Computed values

With BLYP, we obtain for spinel Ag$_{2}$O$_{4}$W a V/N of 16.0 Å³ per atom.
Calculations on Y3Sc4Zr3Rh6B14 (P6/mmm) with r2SCAN meta-GGA yield a V/N of 12.6 Å³ per atom.
Calculations on TeZn (P3m1) with PET-OMat-S+D3(BJ) (machine-learned potential) yield a V/N of 28.2 Å³ per atom. Experimentally, TeZn (F-43m) has a volume of 28.08 Å³/atom (diffraction).
Calculations on C$_{14}$H$_{30}$Cl$_{2}$N$_{4}$O$_{8}$ (P1) with rVV10 yield a V/N of 8.3 Å³ per atom. Experimentally, it has a volume of 8.63 Å³/atom (293 K, diffraction).
With r2SCAN+rVV10, we obtain for C$_{18}$H$_{48}$GeSi$_{3}$Sn (R3) a V/N of 9.3 Å³ per atom.
Calculations on Ba$_{2}$InZn$_{5}$ (Cmcm) with r2SCAN meta-GGA yield a V/N of 25.4 Å³ per atom.
Calculations on GeMg$_{2}$N$_{4}$Si (I$\bar{4}$2m) with r2SCAN meta-GGA yield a V/N of 11.0 Å³ per atom.
With r2SCAN+U, we obtain for CdCoF$_{6}$Tl$_{2}$ (R$\bar{3}$m) a V/N of 15.5 Å³ per atom.
Calculations on monoclinic Al$_{13}$Fe$_{4}$ with vdW-DF2 yield a V/N of 14.9 Å³ per atom.
With r2SCAN meta-GGA, we obtain for Hf$_{6}$InZr (Amm2) a V/N of 22.2 Å³ per atom.
Calculations on ilmenite-type CuVO3 (R-3) with r2SCAN meta-GGA yield a V/N of 9.9 Å³ per atom.
With PET-MAD-S 1.6 (machine-learned potential), we obtain for ordered Ba$_{0.25}$Sr$_{0.75}$O (Pm$\bar{3}$m) a V/N of 18.3 Å³ per atom.
With r2SCAN meta-GGA, we obtain for MnFeNiAl (F-43m) a V/N of 11.8 Å³ per atom.
Calculations on C$_{3}$Ti$_{2}$V$_{2}$ (R3m) (at 3 GPa) with r2SCAN meta-GGA yield a V/N of 10.5 Å³ per atom.
Calculations on a random mixed crystal of Ni$_{0.75}$Mn$_{0.25}$TiO$_{3}$ (R$\bar{3}$) with r2SCAN+U yield a V/N of 10.3 Å³ per atom.
With r2SCAN+U, we obtain for Cr$_{4}$K$_{8}$Li$_{3}$O$_{16}$ (P1) a V/N of 15.8 Å³ per atom.
Calculations on RbCoF6 (R-3m) with DFT (PBEsol) yield a V/N of 15.3 Å³ per atom.
Calculations on RbH2PO3S (Cm) with r2SCAN meta-GGA yield a V/N of 15.4 Å³ per atom.
With r2SCAN+rVV10, we obtain for AlInO$_{3}$ (C2/m) a V/N of 11.7 Å³ per atom.
Calculations on C$_{10}$H$_{14}$O$_{4}$Pd (P$\bar{1}$) with r2SCAN+rVV10+SOC yield a V/N of 8.8 Å³ per atom.
Calculations on Sc3C (P63/mcm) with SevenNet-0 (machine-learned potential) yield a V/N of 19.7 Å³ per atom.
With DFT (PBEsol), we obtain for As$_{4}$Ga$_{4}$SZn (R3m) a V/N of 22.0 Å³ per atom.
With r2SCAN meta-GGA, we obtain for AgF$_{4}$LiMg (Imma) a V/N of 12.5 Å³ per atom.
Calculations on Ag$_{3}$Sc$_{2}$ (I4/mmm) with HSE06 hybrid DFT yield a V/N of 19.4 Å³ per atom.